First-principles data

At the PBEsol level, D022 TiAl3 shows a volume of 15.6 Å³/atom. At the PBE level, BaBi2F8 [#1] shows a volume of 16.2 Å³/atom. At the r²SCAN+rVV10 level, Cs2CdGe4 [Imm2] shows a volume of 39.1 Å³/atom. According to PET-OMat-S (machine-learned potential), A15 V3Ge has a volume of 13.5 Å³/atom. As measured, it has a volume of 13.55 Å³/atom (diffraction). According to r²SCAN+rVV10, Sr3Ga2O5(OH)2·2H2O [#5] (NM calculation) has a volume of 10.6 Å³/atom. At the r²SCAN+U level, MnO [#136] shows a volume of 13.9 Å³/atom. Experiment gives MnO (Fm-3m) a volume of 10.98 Å³/atom (diffraction). According to PBE, hexagonal diamond Si [P63/mmc] (at 2 GPa) has a volume of 20.0 Å³/atom. Measurements on Si (Fd-3m) at ambient pressure find a volume of 20.02 Å³/atom (300 K, diffraction). At the r²SCAN+rVV10 level, ZrSn [#225] shows a volume of 24.7 Å³/atom. According to r²SCAN+rVV10, Li2Si6O13 [#5] has a volume of 13.4 Å³/atom. At the r²SCAN level, Th3Cd2C [Pmmm] shows a volume of 25.2 Å³/atom. According to PBE, Ga2InAs2Sb [#119] has a volume of 27.7 Å³/atom. At the r²SCAN level, YTh2 [I4/mmm] shows a volume of 32.6 Å³/atom. According to EAM (force field), TiPtAl2 [#26] has a volume of 16.2 Å³/atom. At the r²SCAN level, CsNa2HSe2 [I4mm] shows a volume of 27.3 Å³/atom. At the r²SCAN level, CeVB4 [Cmmm] shows a volume of 10.5 Å³/atom. At the r²SCAN level, Ag2Hg [#71] shows a volume of 18.7 Å³/atom. At the PBE level, Zn3HgSe4 [P-43m] shows a volume of 25.2 Å³/atom. According to PET-MAD-S 1.6 (machine-learned potential), TiNbMoAl5 [#123] has a volume of 16.0 Å³/atom. At the r²SCAN level, Li2YP2 [#139] shows a volume of 16.4 Å³/atom. According to PET-OMAD-S (machine-learned potential), SrCaTa2O6 [Imm2] has a volume of 12.6 Å³/atom. At the PET-OMat-S (machine-learned potential) level, MoW2 [#71] shows a volume of 16.4 Å³/atom. According to PBE, Al5GaPAs2Sb3 [Pm] has a volume of 26.2 Å³/atom. According to r²SCAN, Cs4K2(O2)3 [Amm2] has a volume of 22.6 Å³/atom. At the r²SCAN+rVV10 level, BeSb2 [#115] shows a volume of 23.4 Å³/atom.